With r²SCAN, we obtain for Ti$_{2}$CrCo [P4/mmm, no. 123] a formation energy of -0.13 eV per atom.
With r2SCAN+U, we obtain for Ba$_{3}$Ni$_{2}$NpO$_{9}$ [P$\bar{3}$m1, no. 164] a formation energy of -2.52 eV per atom.
With rVV10, we obtain for Ti$_{2}$InSi [P4/mmm, no. 123] a formation energy of -0.27 eV per atom.
Calculations on FeV$_{2}$Se$_{4}$ [C2/m, no. 12] with r²SCAN yield a formation energy of -0.80 eV per atom.
With r²SCAN, we obtain for C15 LuIr$_{2}$ a formation energy of -0.88 eV per atom.
Calculations on CaTaN2 [Fd-3m] with r²SCAN yield a formation energy of -1.42 eV per atom. In experiments on CaTaN2 (R-3m), the formation enthalpy is -643.7 kJ/mol (powder, high-temperature oxide melt drop solution calorimetry).
Calculations on TiNb$_{3}$C$_{2}$ [P3m1, no. 156] with mBEEF yield a formation energy of -0.57 eV per atom.
Calculations on PmTaBr8 [P-1] with r2SCAN+rVV10 yield a formation energy of -1.48 eV per atom.